| Formula | Space group | System | Functional | Result | lab value |
|---|---|---|---|---|---|
| cubic YPtSn | No. 216 | - | r2SCAN | calculated density 9.23 g/cm3; ΔE vs. competing phases 56 meV atom⁻¹; cohesive energy per atom 5.48 eV/atom; DOS at EF 0.99 per eV per atom | - |
| orthorhombic Rb2ZrO3 | No. 63 | - | r2SCAN | clamped-ion dielectric permittivity ε(∞) 3.02; lowest optical phonon frequency at Γ -16 cm^-1; highest Γ-point phonon frequency including LO–TO splitting 751 cm^-1 | - |
| trigonal V6CN2 | No. 149 | - | SevenNet-0 (machine-learned potential) | lowest zone-center optical phonon frequency (negative if imaginary) 108.4 cm^-1 | - |
| zinc-blende BAs | - | ε_[001] = +2.4%, uniaxial | MACE-MPA-0 (machine-learned potential) | V/N 14.0 Å^3/atom | unstrained BAs (F-43m): volume 13.63 Å³/atom (diffraction) |